Simulation summary

Measurements on Sr(NO3)2 (Pa-3) find a C44 of 15.9 GPa (cubic, single crystal, 293 K). When cubic strontium dinitrate (#205) is calculated with DFT (r2SCAN), the elastic constant C33 is 48.0 GPa, the elastic constant C44 is 19.4 GPa and the elastic constant C66 is 19.4 GPa.
When LiI (Fm-3m) is measured, the C44 is 13.5 GPa (300 K). We ran BEEF-vdW on cubic lithium iodide and found that its elastic constant C33 is 32.9 GPa, its elastic constant C44 is 15.3 GPa and its elastic constant C66 is 15.3 GPa.
We ran HSE06+D3 on tetragonal trimanganese tetroxide (#141) (remark: D3 may have made this false) and found that its elastic constant C33 is 180 GPa, its elastic constant C44 is 56.4 GPa and its elastic constant C66 is 24.9 GPa.
When CoMn8 (I4/mmm) is calculated with DFT (r2SCAN) (remark: not the ground state; doubtful), the elastic constant C33 is 406.1 GPa, the elastic constant C44 is 190.7 GPa, the Poisson's ratio (Hill average) is 0.314, the longitudinal speed of sound in a polycrystal is 7.378 km/s, the transverse speed of sound in a polycrystal is 3.839 km/s and the elastic Debye temperature is 586.3 K.
We ran HISS on tetragonal LuAgO (#129) and found that its elastic constant C33 is 113.5 GPa, its elastic constant C44 is 12.13 GPa, its Poisson's ratio (Hill average) is 0.327, its longitudinal speed of sound in a polycrystal is 3.517 km/s, its transverse speed of sound in a polycrystal is 1.782 km/s and its elastic Debye temperature is 227.6 K.
We ran hybrid DFT (HSE06) on trigonal Ni2AgIn2 (#156) and found that its elastic constant C33 is 174.8 GPa, its elastic constant C44 is 30.99 GPa, its Poisson's ratio (Hill average) is 0.354, its longitudinal speed of sound in a polycrystal is 4.110 km/s, its transverse speed of sound in a polycrystal is 1.955 km/s and its elastic Debye temperature is 254.3 K.
When trigonal Mo2CoNi2Si4 (#156) is calculated with DFT (PBEsol), the elastic constant C33 is 292.9 GPa, the elastic constant C44 is 108.2 GPa, the Poisson's ratio (Hill average) is 0.345, the longitudinal speed of sound in a polycrystal is 6.590 km/s, the transverse speed of sound in a polycrystal is 3.203 km/s and the elastic Debye temperature is 447.4 K.
When monoclinic manganese tetraboride (#14) is calculated with MS2, the elastic constant C33 is 558 GPa, the elastic constant C44 is 268 GPa and the elastic constant C66 is 249 GPa.
As measured, Tb (P63/mmc) has a C33 of 74.39 GPa (α, close-packed hexagonal, single crystal, 300 K) and a C44 of 21.4 GPa (single crystal, 295 K, ultrasonic pulse superposition). We ran revPBE on hcp Tb (P63/mmc) and found that its elastic constant C33 is 77.2 GPa, its elastic constant C44 is 22.8 GPa and its elastic constant C66 is 23.3 GPa.
In experiments on In (I4/mmm), the C33 is 44.4 GPa (single crystal, 293 K), the C44 is 6.55 GPa (single crystal, 293 K) and the C66 is 12.2 GPa (tetragonal, single crystal, 300 K, adiabatic). We ran revPBE on bct indium metal and found that its elastic constant C33 is 35.2 GPa, its elastic constant C44 is 5.1 GPa and its elastic constant C66 is 2.8 GPa.
When orthorhombic tin(II) selenide (#62) is calculated with HSE06+D3, the elastic constant C33 is 50.4 GPa, the elastic constant C44 is 49.8 GPa and the elastic constant C66 is 27.7 GPa.
When orthorhombic lithium metagermanate (#36) is calculated with SCAN, the elastic constant C33 is 145 GPa, the elastic constant C44 is 55.5 GPa and the elastic constant C66 is 37.8 GPa.
We ran DFT (PBEsol) on Ni4S (P-421c) and found that its elastic constant C33 is 295.1 GPa, its elastic constant C44 is 70.48 GPa, its highest zone-centre vibration of the computed cell is 406.4 cm⁻¹, its Poisson's ratio (Hill average) is 0.344, its longitudinal speed of sound in a polycrystal is 6.053 km/s and its transverse speed of sound in a polycrystal is 2.952 km/s.
Experiment gives BaF2 (Fm-3m) a C44 of 25.4 GPa (single crystal, 300 K, adiabatic). We ran BLYP on fluorite-type barium difluoride and found that its elastic constant C33 is 83.9 GPa, its elastic constant C44 is 22.4 GPa and its elastic constant C66 is 22.4 GPa.
Experiment gives CuI (F-43m) a C44 of 18.2 GPa (sphalerite). We ran rVV10 on gamma-cuprous iodide (#216) and found that its elastic constant C33 is 51.9 GPa, its elastic constant C44 is 20.1 GPa and its elastic constant C66 is 20.1 GPa.
When tetragonal Ag5PO4Te (#129) is calculated with DFT (PBEsol), the elastic constant C33 is 105.7 GPa, the elastic constant C44 is 31.56 GPa, the Poisson's ratio (Hill average) is 0.362, the longitudinal speed of sound in a polycrystal is 3.859 km/s, the transverse speed of sound in a polycrystal is 1.794 km/s and the elastic Debye temperature is 239.8 K.
As measured, AlSb (F-43m) has a C44 of 40.76 GPa (zinc blende, 300 K). We ran LAK on aluminium antimonide and found that its elastic constant C33 is 84.3 GPa, its elastic constant C44 is 42.2 GPa and its elastic constant C66 is 42.2 GPa.
We ran PBEsol+D3 on tetragonal LiLa2AuO2S2 (#115) and found that its elastic constant C33 is 99.17 GPa, its elastic constant C44 is 25.25 GPa, its Poisson's ratio (Hill average) is 0.314, its longitudinal speed of sound in a polycrystal is 4.321 km/s, its transverse speed of sound in a polycrystal is 2.251 km/s and its elastic Debye temperature is 290.7 K.
When trigonal SrV2PdSe8 (#147) is calculated with LDA+U, the elastic constant C33 is 67.29 GPa, the elastic constant C44 is 20.34 GPa, the Poisson's ratio (Hill average) is 0.356, the longitudinal speed of sound in a polycrystal is 3.504 km/s, the transverse speed of sound in a polycrystal is 1.655 km/s and the elastic Debye temperature is 195.1 K.
We ran DFT (r2SCAN) on tetragonal ZrPd5Zn (#123) (remark: doubtful) and found that its elastic constant C33 is 195.9 GPa.
When tetragonal MgZnSe2 (#122) is calculated with DFT (r2SCAN), the elastic constant C33 is 73.28 GPa, the elastic constant C44 is 32.56 GPa, the Poisson's ratio (Hill average) is 0.325, the longitudinal speed of sound in a polycrystal is 4.550 km/s, the transverse speed of sound in a polycrystal is 2.317 km/s and the elastic Debye temperature is 266.4 K.
When palladium cobalt oxide delafossite is calculated with DFT (r2SCAN), the elastic constant C33 is 595 GPa, the elastic constant C44 is 60.6 GPa and the elastic constant C66 is 109 GPa.
We ran DFT (PBEsol) on rhombohedral MgZnGa4O8 (#160) and found that its elastic constant C33 is 311.3 GPa, its elastic constant C44 is 72.43 GPa, its Poisson's ratio (Hill average) is 0.301, its longitudinal speed of sound in a polycrystal is 7.178 km/s, its transverse speed of sound in a polycrystal is 3.830 km/s and its elastic Debye temperature is 586.0 K.
We ran RPBE on β-lithium metagallate and found that its elastic constant C33 is 144 GPa, its elastic constant C44 is 48.1 GPa and its elastic constant C66 is 50.6 GPa.
We ran DFT (r2SCAN) on hexagonal Ti2In (#194) and found that its elastic constant C33 is 232.2 GPa, its elastic constant C44 is 54.45 GPa, its Poisson's ratio (Hill average) is 0.284, its longitudinal speed of sound in a polycrystal is 5.502 km/s, its transverse speed of sound in a polycrystal is 3.024 km/s and its elastic Debye temperature is 379.9 K.
We ran DFT (PBEsol) on trigonal ZnIr2Sn2 (#164) and found that its elastic constant C33 is 266.9 GPa, its elastic constant C44 is 65.16 GPa, its Poisson's ratio (Hill average) is 0.343, its longitudinal speed of sound in a polycrystal is 4.277 km/s, its transverse speed of sound in a polycrystal is 2.092 km/s and its elastic Debye temperature is 267.4 K.
When Be4B (P4/nmm) is calculated with BLYP, the elastic constant C33 is 305 GPa, the elastic constant C44 is 162 GPa and the elastic constant C66 is 107 GPa.
Measurements on Nb3Sn (Pm-3n) find a C44 of 39.6 GPa (single crystal, 300 K, 24.5 at.% Sn, ultrasonic). When cubic niobium stannide is calculated with revPBE+D3, the elastic constant C33 is 257 GPa, the elastic constant C44 is 39.3 GPa and the elastic constant C66 is 39.3 GPa.
When TiSe2 (P-3m1) is measured, the C33 is 39 GPa (trigonal, single crystal, inelastic neutron scattering), the C44 is 14.3 GPa (trigonal, single crystal, inelastic neutron scattering) and the C66 is 39 GPa (trigonal, single crystal, inelastic neutron scattering). When 1T-TiSe2 (P-3m1) is calculated with revPBE+D3, the elastic constant C33 is 87.4 GPa, the elastic constant C44 is 31.6 GPa and the elastic constant C66 is 49.5 GPa.
We ran GFN1-xTB (tight binding) on hexagonal TiMo2TaS8 (#187) (remark: doubtful: it relaxed to a cell whose proportions differ from the given one's by over 8%) and found that its elastic constant C33 is 85.93 GPa, its elastic constant C44 is 4.15 GPa and its Poisson's ratio (Hill average) is 0.339.
When trigonal Pb3Cl4Br2 (#164) is calculated with DFT (PBEsol), the elastic constant C33 is 43.99 GPa, the elastic constant C44 is 18.18 GPa, the Poisson's ratio (Hill average) is 0.372, the longitudinal speed of sound in a polycrystal is 3.048 km/s, the transverse speed of sound in a polycrystal is 1.378 km/s and the elastic Debye temperature is 150.4 K.
When rhombohedral LuBiO2 (#166) is calculated with vdW-DF-cx, the elastic constant C33 is 267.6 GPa, the elastic constant C44 is 17.44 GPa, the Poisson's ratio (Hill average) is 0.345, the longitudinal speed of sound in a polycrystal is 4.138 km/s, the transverse speed of sound in a polycrystal is 2.011 km/s and the elastic Debye temperature is 258.7 K.